## CaCuP [P63/mmc], S on P's site, in the growth that favours it most
r2SCAN with HSE06 band edges results
defect formation energy E^f for a mid-gap Fermi level: 1.93 eV

## ordered Zr0.5Ti0.5Se2 [P2/m]
r2SCAN+rVV10 results
ρ_calc: 5.28 g cm⁻³
ΔE vs. competing phases: 20 meV per atom
cohesive energy (E_coh): 5.03 eV per atom
DOS at the Fermi level: 0.03 per eV per atom

## MnPSe3 [R-3], geometry: r2SCAN-rVV10
G0W0@HSE06 with spin-orbit coupling results
computed band-gap energy: 2.97 eV
measured: band gap 2.5 eV

## Na2UF6 [P321]
DFT-HSE06 results
computed band-gap energy: 3.49 eV

## MnGeF6 [P21/c]
r2SCAN+U results
formation energy from the elements: -2.82 eV per atom

## Hf2RhCu3 [P4mm]
DFT-r2SCAN results
optical reflectivity R at 450 nm: 50 %
optical reflectivity R at 550 nm: 44 %
optical reflectivity R at 633 nm: 46 %
optical reflectivity R at 650 nm: 45 %

## MnNiP4 [P2/m]
DFT-r2SCAN results
elastic stiffness constant C11: 379 GPa
elastic stiffness constant C12: 133 GPa
elastic stiffness constant C13: 70.9 GPa
elastic stiffness constant C22: 241 GPa
elastic stiffness constant C23: 49.4 GPa
elastic stiffness constant C33: 430 GPa

## MoBr3 [P63/mcm]
r2SCAN+U+rVV10 results
largest atom-resolved magnetic moment: 2.25 μB
μ_0M_s: 0.00 T
energy of the lowest non-ferromagnetic order relative to the ferromagnetic state: -128 meV per magnetic atom

## tetragonal MoSi2(001)/perovskite GdScO3(001)
r2SCAN+rVV10 results
remark: this method failed a lab check: work of separation
work of separation: 2.30 J/m^2

## Ir2InPb [P4/mmm]
RPA@r2SCAN results
formation energy from the elements: 0.17 eV per atom

## Rh3Al [I4/mmm]
DFT-r2SCAN results
bulk modulus B0: 241 GPa

## CsRbKSb [F-43m]
DFT-r2SCAN results
remark: without LO-TO splitting
highest optical phonon frequency at Γ: 98 cm⁻¹

## Y2Mn2IrRuGe4 [C222]
PBEsol+DMFT results
maximum dynamically screened moment of a d shell in the paramagnetic state: 2.962 μB
maximum instantaneous local moment of a d shell: 3.239 μB

## ZrTa3Ga2 [Fmm2]
PET-OMat-S (machine-learned potential) results
remark: without LO-TO splitting
highest optical phonon frequency at Γ: 279 cm⁻¹

## Ni2AlSi [P21]
DFT-r2SCAN results
formation energy from the elements: -0.57 eV per atom

## Zr3Fe8Cu [R3m]
DFT-r2SCAN results
formation energy from the elements: -0.09 eV per atom

## cubic InP(110) with a tetragonal NbP(101) overlayer
r2SCAN+rVV10 with HSE06 band edges results
remark: this method failed a lab check: a barrier's change between two metals on one substrate
ΦBn: 0.25 eV
ΦBp: 1.14 eV

## BiCl3 [P-31m]
r2SCAN+rVV10 results
Cl quadrupolar coupling magnitude: 20.6 MHz
highest-frequency Cl NQR line: 10.3 MHz

## ordered TiSi0.5Ge1.5 [C2]
vdW-DF3-opt2 results
remark: doubtful: it includes the strain energy of another functional's geometry
formation energy from the elements: -0.47 eV per atom

## α-Al2O3, substitutional fluorine impurity at the oxygen site next to a substitutional carbon impurity at the aluminum site
DFT-r2SCAN results
remark: C_Al–F_O(-3) has rearranged away from the named sites; C_Al–F_O(-4) can rearrange into a lower defect; C_Al–F_O(-4) has rearranged away from the named sites; C_Al–F_O(-4) may not be converged; C_Al–F_O can rearrange into a lower defect
(3−/4−) level relative to the valence band maximum: 5.90 eV

## BaIr2O6 [R3]
DFT-r2SCAN results
5p orbital population per Ba atom (occupied states): 5.9
Ba 5p-band center vs. EF (occupied states): -12.11 eV
5d orbital population per Ir atom (occupied states): 6.4
Ir 5d-band center vs. EF (occupied states): -4.36 eV
2p orbital population per O atom (occupied states): 4.9
O 2p-band center vs. EF (occupied states): -4.20 eV

## Sr3B2S6 [C2/c], substitutional chlorine impurity at the sulfur site, 8f site, fractional coordinates 0.22, 0.31, 0.78
r2SCAN with HSE06 band edges results
zero-phonon line for hole capture in charge state 0: 2.20 eV
dFC (hole capture, initial charge state 0): 1.07 eV
average vibrational quantum for hole capture by a center of charge 0: 50 meV
Huang–Rhys factor (lower bound) for hole capture in the 0 charge state: 21.2
ΔEb (classical, nonradiative hole capture, q = 0): 0.30 eV
PL peak position for radiative hole capture by the 0 charge state: 1.13 eV

## AcGaO3 [Pm-3m]
DFT-r2SCAN results
CBM effective mass: 0.28 m_0

## C16H20MnN2O18 [P-1]
r2SCAN+U+rVV10 shifted to the HSE06 gap results
refractive index in the long-wavelength limit: 1.74
high-frequency dielectric constant ε∞: 3.03
n(589 nm): 1.87
long-wavelength Δn: 0.313
birefringence Δn at 589 nm: 0.514
lowest photon energy with direct absorption coefficient α_dir ≥ 1 μm⁻¹: 2.07 eV

## Hf3NbRu2 [P4/mmm]
DFT-r2SCAN results
5d orbital population per Hf atom (occupied states): 2.9
Hf 5d-band center vs. EF (occupied states): -2.44 eV
4d orbital population per Nb atom (occupied states): 4.4
Nb 4d-band center vs. EF (occupied states): -1.58 eV
4d orbital population per Ru atom (occupied states): 7.4
Ru 4d-band center vs. EF (occupied states): -2.70 eV

## ordered IrSn0.5Ge0.5 [P21/c]
DFT-r2SCAN results
plasma frequency ωp: 4.09 eV
vF,rms: 5.40 ×10⁵ m/s
resistivity–mean free path product (ρλ): 17.0 ×10⁻¹⁶ Ω m²
smallest principal plasma frequency: 3.11 eV
largest intraband plasma frequency: 5.22 eV
ρλ product along the best axis: 11.4 ×10⁻¹⁶ Ω m²

## layered LiCrO2 [R-3m], (10-17) surface
r2SCAN+U results
surface formation energy: 1.31 J/m^2

## Ba2NiRuO6 [Fm-3m]
r2SCAN+U results
imaginary part of the interband dielectric function at 0.5 eV: 1.2
imaginary part of the interband dielectric function at 0.75 eV: 0.23
imaginary part of the interband dielectric function at 1 eV: 0.74
imaginary part of the interband dielectric function at 1.25 eV: 1.3
imaginary part of the interband dielectric function at 1.5 eV: 1.7
imaginary part of the interband dielectric function at 2 eV: 5.9

## amorphous 44.6HfO2·41.1ZrO2·14.3La2O3
r2SCAN+rVV10 results
remark: a learned potential made the glass; this method failed its lab check; its conductivities tend to be low
thermal conductivity at 300 K from Allen-Feldman theory: 0.846 W/mK
thermal diffusivity at 300 K: 0.349 mm²/s

## TlAgIrBr6 [P312]
r2SCAN+rVV10 results
magnitude of the Ir spin magnetic moment with spin-orbit coupling: 0.00 μB
net μ_spin (SOC): 0.00 μB per formula unit

## Ti4ZnAlN2 [P-6m2]
DFT (LDA) results
density of states N(E) averaged over approximately EF ± 0.2 eV: 0.415 states/eV per atom

## C15H11F2NO [P-1]
r2SCAN+rVV10 results
N quadrupolar coupling magnitude: 4.23 MHz
highest-frequency N NQR line: 3.45 MHz